| crystal | space group | system | theory | remark | result | experiment |
|---|---|---|---|---|---|---|
| MgCd₃S₂Se₂ | P3m1 | - | PBE+D3(BJ) | - | computed lowest direct bandgap 0.947 eV | - |
| InAlPAs | Pmm2 | under biaxial strain of -0.5% in the (001) plane | DFT (PBEsol) | - | length of lattice vector a 4.045 Å; b lattice parameter 4.071 Å; unit-cell parameter c 5.800 Å; density ρ 4.306 g/cm3; average nearest-neighbor distance 2.446 Å; minimum first-shell distance around Al 2.395 Å | - |
| AlB2-type YB2 | P6/mmm | - | DFT (PBEsol) | - | length of lattice vector a 3.275 Å; unit-cell parameter c 3.821 Å; density ρ 5.172 g/cm3; average nearest-neighbor distance 2.156 Å; minimum first-shell distance around B 1.891 Å; first-shell B bond distance (max.) 1.891 Å | a = 3.298 Å (AlB2 type), density 5.07 g/cm³ (AlB2 type, X-ray density) |
| ZrRhP | Pnma | - | r2SCAN meta-GGA | - | formation enthalpy -1.39 eV per atom | - |
| NbW₂ | P-3m1 | - | PET-OMat-S (machine-learned potential) | - | formation enthalpy -0.05 eV per atom | - |
| Cs2WO4 | Pnma | - | r2SCAN meta-GGA | - | computed smallest valence-to-conduction band separation at the same k-point 5.52 eV | - |
| Ba₂TbNbO₆ | I4/m | - | DFT (PBE) | - | formation enthalpy -3.08 eV per atom | - |
| LiAlHf2O6 | Pmm2 | - | DFT (PBEsol) | doubtful | harmonic average of the effective mass of holes over crystal directions 1.900 m_0 | - |
| CuSnVS₄ | Imma | double counting: fixed, kelvin: 600 | PBEsol+DMFT at 600 K with a fixed double counting, paramagnetic | - | paramagnetic DMFT band gap 0.0 eV; largest persistent on-site moment along one axis in the paramagnetic DMFT solution 2.1 μ_B; largest instantaneous local magnetic moment along one axis from DMFT 2.46 μ_B | - |
| Hf₅Ga₃ | P6₃/mcm | - | r2SCAN meta-GGA | - | density ρ 11.74 g/cm3; signed distance to the hull of all other phases (positive above) -13 meV per atom; cohesive energy 5.55 eV per atom; DOS at the Fermi level 0.66 per eV per atom | - |
| CoSi₂ | Cmce | - | r2SCAN meta-GGA | - | magnetization M 0.00 μB per atom | - |
| Cs₄RhO₄ | I4/m | - | r2SCAN meta-GGA | - | V/N 24.7 Å³/atom | - |
| TiMoGe2 | P4mm | - | PET-MAD-S 1.6 (machine-learned potential) | - | softest optical mode frequency at q = 0 (negative if unstable) 131.1 cm-1 | - |
| L10 PtZn | P4/mmm | - | DFT (PBEsol) | - | electrical resistivity at 300 K 3.1 uOhm cm | - |
| TaP | P-6m2 | - | DFT (PBEsol) | - | V/N 15.5 Å³/atom | - |
| CoAl₃ | P4/mmm | - | EAM (force field) | - | bulk modulus B 87 GPa | - |
| OsVF₈ | C2/m | - | r2SCAN+U | the magnetic order is undecided | magnetization M 0.00 μB per atom | - |
| TmIn₂ (311) | Cmmm | - | RPBE | - | H adsorption energy (RPBE) -0.46 eV | - |
| GeSiO₄ | Pmn2₁ | - | r2SCAN meta-GGA | - | formation enthalpy -2.36 eV per atom | - |
| NaLuO₂ | Fd-3m | - | r2SCAN meta-GGA | - | density ρ 7.36 g/cm3; signed distance to the hull of all other phases (positive above) 5 meV per atom; cohesive energy 5.83 eV per atom | - |
| WC-type HfS | P-6m2 | - | DFT (PBEsol) | - | V/N 16.6 Å³/atom | - |
| RbH₃ClF₃ | R3 | - | r2SCAN meta-GGA | - | density ρ 1.98 g/cm3 | - |
| NiRhF₆ | R-3 | - | r2SCAN+U | - | magnetization M 0.38 μB per atom | - |
| Sc₄Ru₇SiAs₅ | I4mm | - | a learned potential, quasi-harmonic to first order, on a structure that the potential relaxed and DFT didn't | - | direction-averaged linear CTE at 300 K (MLIP) 8.4 ppm/K; mean αL (ML potential, 300–1000 K) 8.9 ppm/K; average Grüneisen parameter at 300 K from a machine-learning potential 1.86; αV KT (300 K, ML potential) 4.62 MPa/K; linear thermal expansion coefficient along the a axis at 300 K from a machine-learning potential 8.3 ppm/K; αb (300 K, MLIP) 8.3 ppm/K | - |
| K | Im-3m | under 1 GPa pressure | PBE+D3(BJ) | - | V/N 57.9 Å³/atom | K (Im-3m) at ambient pressure: volume 71.77 Å³/atom (66 K, diffraction) |
| KNaO | P4/nmm | - | r2SCAN meta-GGA | - | density ρ 2.67 g/cm3; signed distance to the hull of all other phases (positive above) 2 meV per atom; cohesive energy 2.85 eV per atom | - |
| Zn-doped (10^16 cm⁻³) CuAlO₂ alloyed with 17% CuGaO₂ and grown at 1100 °C with an anion share of 1 and a Cu share of 1 | - | - | r2SCAN | - | log₁₀ of the hole density in cm⁻³ 19.51; decimal logarithm of the compensation charge density in cm⁻³ 14.86; log₁₀ solid solubility (cm⁻³) 20.36; thermodynamic supersaturation -1.20 eV | - |
| InSnI₃ | R3c | - | r2SCAN meta-GGA | - | formation enthalpy -0.50 eV per atom | - |
| hcp Sc | P6₃/mmc | uniaxial strain ε = -4.5% along [0001] | DFT (PBE) | - | V/N 23.9 Å³/atom | unstrained Sc (P63/mmc): volume 25.00 Å³/atom (diffraction) |
| TlGe2IBr4 | I4/mcm | - | r2SCAN meta-GGA | - | formation enthalpy -0.61 eV per atom | - |
| NaF2 | P-1 | - | r2SCAN+rVV10 | - | signed distance to the hull of all other phases (positive above) 11 meV per atom | - |
| Ni₂TeO₆ | P312 | - | r2SCAN meta-GGA | - | largest atomic magnetic moment 1.60 μ_B; saturation magnetisation μ_0M_s 0.00 T; lowest energy among non-FM spin configurations, referenced to FM -7 meV per magnetic atom | - |